r2SCAN+rVV10 gives Sn2Zn2SbP3 in C2 (temp. 600 K) a lattice thermal conductivity along the a axis within a single 100 nm grain of 3.8 W m⁻¹ K⁻¹, a grain-interior phonon thermal conductivity parallel to b at 100 nm grain size of 3.9 W m⁻¹ K⁻¹ and a phonon thermal conductivity in the c direction inside one 100 nm grain of 4.2 W m⁻¹ K⁻¹.
DFT-HSE06 gives a randomly mixed alloy of MgW0.65Mo0.35O4 in P2/c a calculated Eg of 4.29 eV.
r2SCAN+rVV10 with HSE06 band edges predicts that a vacant sulfur site in SnHgAg2Se3S in Cm (under the most favorable growth conditions for the defect) (remark: further charges may be stable) has a defect formation energy of the +2 charge state for EF at the valence band edge of 1.02 eV and a defect formation energy of the 0 charge state for EF at the valence band edge of 1.32 eV.
Stillinger-Weber (force field) predicts that Zn3Hg2CdTe6 in Pmm2 has a frequency of the lowest Γ-point optical mode (negative values denote imaginary frequencies) of 27.43 cm-1.
DFT (LDA) predicts that MnNi3Y2Ge4 in P-4m2 (remark: doubtful) has a DOS spin polarization near EF of 11.30 %.
DFT-r2SCAN predicts that AlY9Ge3S21 in R3 has an Y 4d PDOS per atom integrated over occupied states of 1.7, an Al 3p PDOS per atom integrated over occupied states of 1.7, a Ge 4s PDOS per atom integrated over occupied states of 1.2, a germanium 4s band centre (filled states only, valence band top at zero) of -9.98 eV, a Ge 4p PDOS per atom integrated over occupied states of 2.2 and a S 3p PDOS per atom integrated over occupied states of 4.7.
DFT-r2SCAN gives SnCu7 in Fm-3m a reflectance trough wavelength of 480 nm and a reflectance at the local minimum of the reflection spectrum of 55 %.
DFT-r2SCAN predicts that TiZn3 in P63/mmc has a crystallographic density Dx of 7.029 g cm⁻³, an average nearest-neighbor distance of 2.675 angstrom, a lattice constant a of 5.569 angstrom, a cell length c of 4.293 angstrom and a ⟨d⟩ from the Ti site to its 12 NNs of 2.740 angstrom.
r2SCAN+rVV10 predicts that Ca(111) on W-ended WC(0001) (tungsten carbide structure) has a work of separation of 2.21 J m-2, an interfacial work of adhesion (bounded above by 2γ of the metal) of 1.12 J m-2, a wetting angle of 0 deg and a metal–substrate distance of 2.84 angstrom.
DFT-r2SCAN predicts that PtCo2Nb2 in P4/mbm has a nearest-neighbour Nb–Co distance of 2.44 angstrom and a nearest-neighbour Co–Pt distance of 2.70 angstrom.
AM05 predicts that CdZn2W3Ge6 in Fmmm (remark: doubtful: it includes the strain energy of another functional's geometry) has a heat of formation of 0.40 eV atom⁻¹.
r2SCAN+rVV10 gives C11H11N3O2 in P-1 a heat of formation of -0.03 eV atom⁻¹.
r2SCAN+rVV10 gives Sb2Br9 in P-3m1 an unscreened Drude plasma frequency ħω_p of 1.58 eV, an unscreened plasma energy (minimum over polarisation directions) of 0.75 eV, a lowest plasmon energy ħω_pl of 13.80 eV, a solar-weighted absorptance of an optically thick sample of 85 %, a visible light transmission (VLT) through a 10 nm film of 87 % and a hyperbolic bandwidth of 0.30 eV.
r2SCAN with HSE06 band edges gives a vacant oxygen site in AlCaSiO4F in C2/c (8f site at (0.2, 0.43, 0.91), most favorable growth conditions for the defect) (remark: further charges may be stable) a defect formation energy at mid-gap of 1.52 eV.
DFT-r2SCAN gives NbSc2C2 in R-3m a magnetic moment of 0.00 μB/atom.
DFT-r2SCAN gives Np2O2Se in P-3m1 a cell volume per atom of 19.2 Å³/atom.
DFT-r2SCAN predicts that Ir2FeLa2 in Immm has an Ir 5d PDOS per atom integrated over occupied states of 8.0 and an Ir 5d-band center vs. EF (occupied states) of -2.75 eV.
DFT-HSE06 predicts that Ca2GeO4 in Fd-3m has a heat of formation of -2.49 eV atom⁻¹.
DFT-r2SCAN predicts that PtRuCoTa in Pmmm has a Co quadrupolar coupling constant CQ (absolute value) of 30.4 MHz, a position of the highest-frequency peak in the cobalt NQR spectrum of 5.98 MHz, a ruthenium electric field gradient (Vzz) of 6.27 ×10²¹ V/m², a ηQ(Ru) of 0.70, a Ru quadrupolar coupling constant CQ (absolute value) of 69.7 MHz and a position of the highest-frequency peak in the ruthenium NQR spectrum of 19.4 MHz.
MACE-MPA-0 (machine-learned potential) predicts that ScTlF6 in R-3 (under 15 GPa) has a cell volume per atom of 12.1 Å³/atom.
DFT-r2SCAN predicts that SrLaZn10 in Pmmm has a La quadrupolar coupling constant CQ (absolute value) of 5.91 MHz and a position of the highest-frequency peak in the lanthanum NQR spectrum of 1.23 MHz.
r2SCAN+rVV10 gives SnTiNa2Cl8 in P2/m a cell volume per atom of 25.3 Å³/atom.
DFT-HSE06 predicts that WVNb2 in P4/mmm has a DOS within ~0.2 eV of EF of 1.038 states/eV per atom, a ⟨vF⟩ of 5.633 10⁵ m/s, an elastic modulus C11 of 294.9 GPa, an elastic modulus C12 of 175.9 GPa, an elastic modulus C13 of 174.1 GPa and an elastic modulus C33 of 302.9 GPa.
rMS-RPBEl predicts that ZnSnHgSe3 in P3m1 has a cell volume per atom of 23.1 Å³/atom.
DFT-r2SCAN gives SnNiLu in Pnma a shear elastic modulus of 47 GPa and a Young's modulus E of 122 GPa.
r2SCAN with HSE06 band edges predicts that a substitutional magnesium impurity at the gallium site in calcium selenogallate (CaGa2Se4) in Fddd (lattice site 32h, frac. coords 0.08 0.3 0.25, in the growth limit where the defect forms most readily) (remark: further charges may be stable) has a defect formation energy of the 0 charge state for EF at the valence band edge of 1.31 eV and a defect formation energy of the -1 charge state for EF at the valence band edge of 1.78 eV.
r2SCAN+rVV10 predicts that gadolinium-155 Mössbauer spectra of C30H30Gd2N2O16 in P-1 has a Gd Mössbauer isomer shift with respect to a source in SmPd3 of 0.57 mm/s, an electric quadrupole interaction parameter eQV_zz for gadolinium of -2.28 mm/s, a gadolinium electric field gradient (Vzz) of -5.18 ×10²¹ V/m² and a ηQ(Gd) of 0.95.
DFT-r2SCAN predicts that K3Sc3SnS8 in R-3m (at 600 K) has a lattice thermal conductivity of 1.5 W m⁻¹ K⁻¹, a lattice contribution to thermal conductivity in the isotopically pure limit of 1.5 W m⁻¹ K⁻¹, a lattice thermal conductivity at a grain size of 100 nm of 1.3 W m⁻¹ K⁻¹, a phonon thermal diffusivity Dph of 0.87 mm²/s, a CV per unit volume of 1.66 MJ/(m³ K) and an anharmonic phonon linewidth as a percentage of phonon frequency (weighted by heat capacity) of 4.7.
N12-SX predicts that GaAlAsSb in R3m (-2% biaxial strain in the (0001) plane) has a calculated smallest valence-to-conduction band gap at the same k-point of 0.338 eV.
DFT (LDA) predicts that NiPt in R-3m has a magnetic moment of 0.43 μB/atom. Measurements on Ni0.5Pt0.5 (alloy, Fm-3m) find a saturation moment per atom of 0.22 μB (average moment per atom).
r2SCAN+SOC gives p-type carriers in PdNb2Se2S4 in C2/m (remark: The undoped crystal's own electrons and holes change the coefficient by 10 μV/K or more up to 10²¹ per cm³ at 300 K, up to 10²¹ at 600 K and up to 10²¹ at 900 K, and the second set's often at heavier doping and lower temperature too. Those values, of which some even have their sign reversed, hang on the overlap, and on giving electrons and holes the same relaxation time. r2SCAN can close a real gap) a S (900 K, doping 1e+18 cm⁻³) of -17 uV/K, a S (900 K, doping 1e+19 cm⁻³) of -17 uV/K, a S (900 K, doping 1e+20 cm⁻³) of -18 uV/K and a S (900 K, doping 1e+21 cm⁻³) of -17 uV/K.
r2SCAN+U gives alpha-titanium monoxide (temp. 300 K) a lattice thermal conductivity of 21 W m⁻¹ K⁻¹, a lattice contribution to thermal conductivity in the isotopically pure limit of 22 W m⁻¹ K⁻¹, a lattice thermal conductivity at a grain size of 100 nm of 12 W m⁻¹ K⁻¹, a phonon thermal diffusivity Dph of 7.2 mm²/s, a CV per unit volume of 2.93 MJ/(m³ K) and an anharmonic phonon linewidth as a percentage of phonon frequency (weighted by heat capacity) of 0.66. In experiments on TiO (cubic NaCl type, Fm-3m), the thermal conductivity is 11 W/(m K).